DFT results

When Zn₄Pt₂LaCa (Amm2, #38) is calculated with r2SCAN meta-GGA, the computed band gap with spin-orbit coupling is 0.00 eV.

We ran r²SCAN with HSE06 band edges on substitutional As on the Si site in HP2-SiS₂ (atomic position 4e: 0.2, 0.13, 0.66) and found that its zero phonon line (hole capture at charge -1) is 2.13 eV, its relaxation energy (hole capture at charge -1) is 0.53 eV, its mean phonon energy (hole capture at charge -1) is 37 meV, its lower bound on the Huang Rhys factor (hole capture at charge -1) is 14.3, its classical barrier to nonradiative capture (hole capture at charge -1) is 1.23 eV and its emission peak if radiative (hole capture at charge -1) is 1.61 eV.

When C2/m Ni3Sn4(001) on Im-3m Na(100) is calculated with r²SCAN+rVV10, the work of separation is 0.97 J/m², the shortest distance across is 2.69 Å and the contact potential is 1.79 eV.

When a Mg monovacancy in brannerite-type V₂MgO₆ is calculated with r²SCAN with HSE06 band edges, the transition level below conduction band (+3/+2) is 3.29 eV, the transition level above valence band (+2/+1) is 1.58 eV and the transition level below conduction band (+2/+1) is 2.57 eV.

We ran HSE06 hybrid DFT on MnSrTl₂Cl₆ (R3̄, #148) and found that its sizes of the largest moments within atomic spheres (Mn) is 4.49 μB.

We ran r²SCAN+rVV10 on AgTlK₂Cl₅ (P4/mmm, #123) and found that its computed band gap with spin-orbit coupling is 0.00 eV.

We ran r²SCAN+rVV10 on P42/mbc SeO2(100) on Pnma SrCaSn(001) and found that its work of separation is 2.74 J/m², its shortest distance across is 2.23 Å and its interface dipole is 3.55 eV.

We ran r2SCAN meta-GGA on the (0001) surface plane of Nb₄FeS₈ (P6₃/mmc, #194) (top layer a half layer of Fe, then 4 S) and found that its work function is 4.78 eV.

When NiBi₂ on top of 3C-SiC(100) is calculated with r2SCAN meta-GGA, the interface energy is 1.27 J/m².

When Cr₄GaCoS₈ (F4̄3m, #216) is calculated with r2SCAN meta-GGA, the elastic constant (C11) is 142 GPa, the elastic constant (C12) is 71.5 GPa and the elastic constant (C44) is 51.3 GPa.

We ran HSE06 hybrid DFT on Rb₅OBrCl₂ (Immm, #71) and found that its computed least direct gap is 1.93 eV and its computed band gap with spin-orbit coupling is 1.93 eV.

We ran r2SCAN meta-GGA on BaSrSbI (R3m) and found that its elastic constant C13 is 14.68 GPa, its elastic constant C33 is 30.85 GPa, its elastic constant C44 is 13.81 GPa, its Poisson's ratio (Hill average) is 0.257, its longitudinal speed of sound in a polycrystal is 2.978 km/s and its transverse speed of sound in a polycrystal is 1.704 km/s.

When ordered Hf₀.₅Zr₀.₅Pt₆Ag (I4/mmm, #139) is calculated with SCAN+rVV10, the computed band gap is 0.00 eV.

When UScCsS₅ (Cmcm, #63) is calculated with HSE06 hybrid DFT, the computed least direct gap is 2.43 eV.

When scheelite-type ZnSrF₄ is calculated with r2SCAN meta-GGA, the computed band gap is 6.04 eV.

We ran r2SCAN meta-GGA on Sc₂MnSe₂S₂ (Cm, #8) and found that its energy above hull is 32 meV/atom, its cohesive energy is 4.94 eV/atom and its density is 4.03 g/cm³.

When delafossite CuInO2 (R-3m) (+1.5% uniaxial strain along [11-20], other dimensions held) is calculated with DFT (PBEsol), the energy relative to the unstrained cell is 1.657 meV/atom and the uniaxial stress, positive in tension is 2.560 GPa.

When ordered Rb₀.₅K₀.₅PtO₂ (Amm2, #38) is calculated with HSE06 hybrid DFT, the sizes of the largest moments within atomic spheres (Pt) is 0.37 μB and the sizes of the largest moments within atomic spheres (O) is 0.31 μB.

We ran HSE06 hybrid DFT on a neutral F vacancy in Rb2ReFCl5 (I4mm) (36-atom cell) and found that its computed widest gap near the Fermi level is 1.794 eV, its computed gap between filled and empty levels is 1.794 eV and its net spin moment of the cell is 13 μB.

We ran HSE06 hybrid DFT on a pair made of substitutional Li on the Zn site and substitutional F on the O site in ZnO and found that its net spin moment (charge 0) is 0 μB.

We ran PET-MAD-S 1.6 (machine-learned potential) on Ti₃Ge₅As (C2, #5) and found that its lowest optical phonon at the zone centre (negative if imaginary) is 102.7 cm⁻¹.

We ran r2SCAN meta-GGA on Ga₂IrO₆ (Pnnm, #58) (uniaxially strained by -2% along [100]) and found that its longest distance from Ir to its first shell of neighbours is 1.958 Å and its mean transverse strain is 0.420 %.

When RbKGeAs₂ (Ima2, #46) is calculated with DFT (PBEsol) (remark: doubtful), the static dielectric constant is 12.2.

We ran DFT (PBEsol) on substitutional Fe on the Ag site in AlAgS₂ (P3m1, #156) (on 1 of 9 sublattice sites) and found that its substitution energy is 1.39 eV.

When C₁₁H₉ClO₄ (P2₁, #4) is calculated with HSE06 hybrid DFT, the computed least direct gap is 2.93 eV and the computed band gap with spin-orbit coupling is 2.93 eV.

When V₂ZnO₆ (C2, #5) (+1.8% shear, axes [010] and [001]) is calculated with HSE06 hybrid DFT, the computed smallest direct gap is 4.185 eV. In experiments on unstrained V2ZnO6 (C2/m), the smallest direct gap is 2.6 eV (powder, diffuse reflectance).

When CoAgRbBr₄ (P2₁/m, #11) is calculated with r²SCAN+U+rVV10 shifted to the HSE06 gap, the onset of direct absorption at 1 per μm is 3.77 eV, the computed onset above band gap is 0.20 eV, the onset of direct absorption at 10 per μm is 4.01 eV, the direct absorption at 589 nm is 0.00 per μm and the efficiency of an ideal solar cell 0.5 μm thick by direct absorption is 0.4 %.

When Hf₂Sc₆N₇ (P4₃32, #212) is calculated with r2SCAN meta-GGA, the volume is 12.3 Å³ per atom.

When SnZrO₄ (I4̄m2, #119) is calculated with r2SCAN meta-GGA, the largest shear thickness coupling k2 is 0.4 %, the largest clamped film e31f is 0.29 C/m² and the largest harvesting figure is 0.9 GPa.

When OsBa₂O₆ (Fm3̄m, #225) is calculated with r2SCAN meta-GGA, the r2SCAN gap without the coupling is 1.38 eV.

When non-crystalline As₀.₁₈Sb₀.₂₇Se₀.₅₅ is calculated with r²SCAN+rVV10 (remark: a learned potential made the glass), the density is 5.035 g/cm³, the Young's modulus is 19.812 GPa, the mean coordination is 2.543, the mean bond length is 2.579 Å and the formation energy is -0.121 eV/atom.

When fcc Cu(110) on top of cubic Ca₃SnO(110) is calculated with r²SCAN+rVV10 (remark: this method failed a lab check: work of separation), the work of separation is 1.92 J/m².